First-principles data

BaWS4 [I4_1/amd, No. 141] by DFT (PBEsol) -> static dielectric constant 9.2
ordered Cd0.25Zn0.75S0.5Se0.5 [Cmm2, No. 35] by r2SCAN meta-GGA -> static dielectric constant 9.3
K3VO4 [I-42m, No. 121] by r2SCAN meta-GGA -> static dielectric constant 5.9
Na2Ba2UO2S4 [P-1, No. 2] by r2SCAN meta-GGA -> static dielectric constant 12.8
In3SeF7 [P3m1, No. 156] by r2SCAN and r2SCAN+rVV10 -> static dielectric constant 4.9
BaS3 [P2_12_12, No. 18] by r2SCAN and r2SCAN+rVV10 -> static dielectric constant 11.5
LiI [Fm-3m, No. 225] by PBE0 -> static dielectric constant 21.2; vs observed: static permittivity = 16.85
Mg2HgTe3 [Cc, No. 9] by r2SCAN and r2SCAN+rVV10 -> static dielectric constant 10.6
KMnCl3 [Pnma] by r2SCAN+U and HSE06 -> static dielectric constant 9.1
Na2ZnSi2O6 [Fdd2, No. 43] by r2SCAN meta-GGA -> static dielectric constant 5.9
Cu2TiSe3 [C2/m, No. 12] by r2SCAN meta-GGA -> static dielectric constant 22.4
Ca3WO6 [R-3] by r2SCAN meta-GGA -> static dielectric constant 13.6; vs observed: Ca3WO6 (P21/c): static permittivity = 15.3 (polycrystal, microwave dielectric measurement)
Sr2CoTaO6 [Fm-3m, No. 225] by r2SCAN+U -> static dielectric constant 20.2
Sr2YTaO6 [P2_1/c, No. 14] by r2SCAN meta-GGA -> static dielectric constant 26.4; vs observed: Sr(Y0.5Ta0.5)O3 (alloy, perovskite): static permittivity = 28 (ceramic, microwave frequency)
BiCuO2 [P63/mmc] by DFT (PBEsol) (remark: doubtful) -> static dielectric constant 63.6
GeSeS [P2_1/c, No. 14] by r2SCAN and r2SCAN+rVV10 -> static dielectric constant 7.4